{"formula": "LiVO(PO4)·2H2O", "sg": "Cmce, orthorhombic", "xc": "r2SCAN+U", "V/N [Å³/atom]": 9.2, "experiment": "volume = 9.20 Å³/atom (223 K, diffraction)"}
{"formula": "Ca4In3Zn", "sg": "P4/mmm, tetragonal", "xc": "r2SCAN meta-GGA", "V/N [Å³/atom]": 27.3}
{"formula": "Hf3Au4Ge2", "sg": "P-62m", "xc": "r2SCAN meta-GGA", "V/N [Å³/atom]": 18.2}
{"formula": "Br6CrIn", "sg": "C2, monoclinic", "xc": "r2SCAN+U+rVV10", "V/N [Å³/atom]": 28.9}
{"formula": "Ag2AlBa", "sg": "R-3m, rhombohedral", "xc": "r2SCAN meta-GGA", "V/N [Å³/atom]": 26.9}
{"formula": "3R-gallium selenide", "case": "+0.5% strain applied along the [11-20] axis", "xc": "HSE06+D3", "V/N [Å³/atom]": 25.1, "experiment": "unstrained GaSe (P63/mmc): volume = 24.24 Å³/atom (diffraction)"}
{"formula": "Br6KMnTl2", "sg": "P-1, triclinic", "xc": "r2SCAN+U+rVV10", "V/N [Å³/atom]": 32.5}
{"formula": "EuI3SbYb2", "sg": "P4/mmm, tetragonal", "xc": "r2SCAN+rVV10", "V/N [Å³/atom]": 36.2}
{"formula": "FeO8P2Pa", "sg": "P-1, triclinic", "xc": "r2SCAN+U", "V/N [Å³/atom]": 12.7}
{"formula": "CeO8PbV2", "sg": "I-4m2, tetragonal", "xc": "r2SCAN meta-GGA", "V/N [Å³/atom]": 14.6}
{"formula": "AlAuCaMg", "sg": "Amm2, orthorhombic", "xc": "r2SCAN meta-GGA", "V/N [Å³/atom]": 21.9}
{"formula": "La5Si2Te", "sg": "I4/mcm, tetragonal", "xc": "r2SCAN meta-GGA", "V/N [Å³/atom]": 30.2}
{"formula": "Mg4Se3Te", "sg": "R-3m, rhombohedral", "xc": "r2SCAN+rVV10", "V/N [Å³/atom]": 21.7}
{"formula": "Bi2SbZr3", "sg": "Cmcm, orthorhombic", "xc": "r2SCAN meta-GGA", "V/N [Å³/atom]": 24.8}
{"formula": "rocksalt thorium mononitride", "sg": "Fm-3m, cubic", "xc": "DFT (PBEsol)", "V/N [Å³/atom]": 16.9, "experiment": "volume = 17.07 Å³/atom (diffraction)"}
{"formula": "NiPtRh", "sg": "I4mm, tetragonal", "xc": "r2SCAN meta-GGA", "V/N [Å³/atom]": 13.4}